Cr₄SiSe₈ [F4̄3m] by r²SCAN → heat of formation -0.73 eV atom⁻¹
AlGaAs (Al content 62.5%)/AlAsP (P content 75%) heterojunction, pseudomorphic on GaAs(001) by HSE06+SOC → conduction band offset of AlAs₀.₂₅P₀.₇₅ with respect to Al₀.₆₂₅Ga₀.₃₇₅As -0.549 eV, valence band offset of Al₀.₆₂₅Ga₀.₃₇₅As with respect to AlAs₀.₂₅P₀.₇₅ 0.465 eV, computed band gap of Al₀.₆₂₅Ga₀.₃₇₅As 1.955 eV, computed band gap of AlAs₀.₂₅P₀.₇₅ 1.870 eV
WMoNi2P4 [P-6m2] by r²SCAN → single-crystal elastic constant C11 328 GPa, single-crystal elastic constant C12 131 GPa, single-crystal elastic constant C13 134 GPa, single-crystal elastic constant C33 372 GPa, single-crystal elastic constant C44 151 GPa
barium magnesium tantalate (Ba₃MgTa₂O₉) [P3̄m1] by a hybrid's calculation of manganese's light (HSE06 ΔSCF on r2SCAN+U's structure, scaled to measurement) → emission energy Eem of Mn²⁺ 1.782 eV
Sc₂GeBr₂ [R3̄m] by r2SCAN+rVV10 → vibrational free energy at 50 K 29 meV/atom, vibrational free energy at 100 K 25 meV/atom, vibrational free energy at 200 K 6 meV/atom, vibrational free energy at 298 K -25 meV/atom, vibrational free energy at 600 K -161 meV/atom, vibrational free energy at 1000 K -402 meV/atom
Ir₃Sr/a-ZrO₂ stack by r2SCAN with HSE06 band edges (remark: a learned potential made the glass; doubtful) → p-type Schottky barrier 4.251 eV
Au₈Ni [I4/mmm] by EAM (force field) → lowest ω_opt(Γ) (< 0 if imaginary) 60.56 1/cm
chalcopyrite GaAs₀.₅P₀.₅, magnesium at the gallium position by r2SCAN with HSE06 band edges → (0/-) charge transition level above the VBM 0.04 eV, (0/-) charge transition level below the CBM 2.02 eV
TaRhBa₂O₆ [Fm3̄m] by r²SCAN → ρ 8.18 g/cm3, cohesive energy of the solid 6.19 eV atom⁻¹
TiCrSiN(112̄0) slab [R3m], 8.7 Å thin film by r²SCAN (remark: doubtful) → maximum site-projected spin moment 2.846 μB
FeSc₂Si₂ [C2/m] by r²SCAN → single-crystal elastic constant C44 78.4 GPa, single-crystal elastic constant C55 74.7 GPa, single-crystal elastic constant C66 91.6 GPa, single-crystal elastic constant C15 -6.5 GPa, single-crystal elastic constant C25 1.1 GPa, single-crystal elastic constant C35 7.8 GPa
Fe₃Hf₂Sc(101) slab [P4/mmm], terminated by HfFe over ScFe by r²SCAN → surface relaxation Δz of the outer Fe atoms (relative to the slab center, outward positive) 0.01 angstrom, surface relaxation Δz of the outer Hf atoms (relative to the slab center, outward positive) -0.06 angstrom
Cu₃Ni₈ [C2/m] by GGA-PBEsol (remark: without LO-TO splitting) → highest phonon wavenumber at q = 0 (without LO–TO splitting) 291 1/cm
AlNaS₂ [R3m] by GGA-PBEsol → lowest ω_opt(Γ) (< 0 if imaginary) 129.9 1/cm, mean electronic dielectric constant ε∞ 5.303, directionally averaged lattice thermal conductivity κL at 300 K 5.909 W/m-K, lattice thermal conductivity perpendicular to the c axis at 300 K 7.425 W/m-K, κL,c(300 K) 2.877 W/m-K, lattice thermal conductivity (κxx + κyy + κzz)/3 at 300 K with one isotope per element 5.931 W/m-K
GaPdNaO₄ [Imma] by r²SCAN → O 2p electron count per atom (filled states) 4.9, oxygen 2p band centre (filled states only, valence band top at zero) -2.79 eV
In₂NaRbI₈ [P3̄] by r2SCAN+rVV10 → heat of formation -0.94 eV atom⁻¹
amorphous Si–As–Se (20 at.% Si, 44 at.% As and 36 at.% Se) by r2SCAN+rVV10 (remark: a learned potential made the glass) → harmonic vibrational heat capacity per unit mass at 500 K 0.359 J/(g K), harmonic vibrational heat capacity per unit mass at 600 K 0.363 J/(g K)
TaRbSBr₄ [C2], neutral bromine-on-sulfur antisite, 28-atom supercell by r²SCAN → cell spin magnetic moment 1 μB, maximum site-projected spin moment 0.447 μB
Cu₄Pd [P4₂/m], under biaxial strain of -1.2% in the (001) plane by GGA-PBEsol → V/N 12.0 Å³ per atom [measured: unstrained Cu4Pd (P42/m): volume = 12.44 Å³/atom (diffraction)]
cinnabar-type mercuric oxide by r2SCAN+rVV10 shifted to the HSE06 gap → refractive index in the long-wavelength limit 2.35, ion-clamped dielectric constant 5.53, real part of the complex refractive index at 589 nm 2.48, Δn (long-wavelength limit) 0.146, birefringence at a wavelength of 589 nm 0.156, photon energy hν at the 1 per micron onset of direct absorption 2.74 eV [measured: HgO (montroydite, Pnma): size of the birefringence = 0.28 (at 671 nm, greatest minus least index, Li light); HgO (phase not stated): refractive index = 2.37 (at 589 nm, lower of two listed values)]
AlAu₃Mn [Cmcm] by r²SCAN → magnetization M 0.00 μ_B/atom
RuCr₃ [P4/mmm] by r²SCAN → unscreened Drude ħω_p 3.68 eV, minimum Drude plasma frequency over polarization directions 3.14 eV, lowest plasmon energy 10.33 eV, solar absorptivity of the opaque material 41 %, VLT (10 nm film) 11 %, width of the hyperbolic frequency range 0.00 eV
strontium indate (SrIn₂O₄) [Fd3̄m] by r²SCAN → bulk/shear modulus ratio 4.18, compressional wave velocity 5.34 km/s, shear wave velocity 2.27 km/s, average speed of sound 2.57 km/s, Debye temperature θD 309 K, minimal lattice thermal conductivity (k_min) 0.90 W/m-K
UB4O8 [C2/c], at 600 K by r2SCAN+U → 3rd-order/2nd-order force ratio in percent for thermal displacements with classical statistics 14, percentage contribution of four-phonon processes to the scattering of heat-carrying phonons 6, 100 × κC/(κP + κC) 15